| Compound | Space group | System | lab value | Theory | V/N [Å³ per atom] |
|---|---|---|---|---|---|
| KTlPdBr4 | Pmmm | - | - | r2SCAN+rVV10 | 33.0 |
| TeSe4 | Cc | - | - | r2SCAN+rVV10 | 32.2 |
| YSc2ZrN4 | P2/m | - | - | DFT-r2SCAN | 12.3 |
| TiNb5 | Cmmm | - | - | DFT-r2SCAN | 17.9 |
| hexagonal cadmium monosulfide | - | - | volume 25.12 Å³/atom (diffraction) | MACE-MPA-0 (machine-learned potential) | 26.3 |
| Ba4O3 | P-43m | - | - | mBEEF | 31.6 |
| RbCl (rubidium chloride) | R3m | - | RbCl (Fm-3m): volume 35.60 Å³/atom (diffraction) | r2SCAN+D3(BJ)-ATM | 35.4 |
| Ga3NAs2 | P3m1 | - | - | DFT-r2SCAN | 18.8 |
| Nb4Rh4BiSb3 | P-43m | - | - | PET-OMat-S (machine-learned potential) | 20.4 |
| Rb5CuP2 | P63/mmc | - | - | r2SCAN+rVV10 | 34.4 |
| BaY2SnSe6 | Pmn21 | - | - | DFT-r2SCAN | 26.9 |
| InAlN2 | P-4m2 | 3 GPa | - | PET-MAD-S 1.6 (machine-learned potential) | 12.6 |
| MgS (magnesium monosulfide) | P42/mnm | - | MgS (Fm-3m): volume 17.61 Å³/atom (diffraction) | SCAN+rVV10 | 23.2 |
| TaCr4Al | F-43m | - | - | DFT-r2SCAN | 13.1 |
| YCuSe2 | C2/m | - | - | DFT-r2SCAN | 23.2 |
| ScTi2InC | P4/mmm | - | - | DFT-r2SCAN | 16.3 |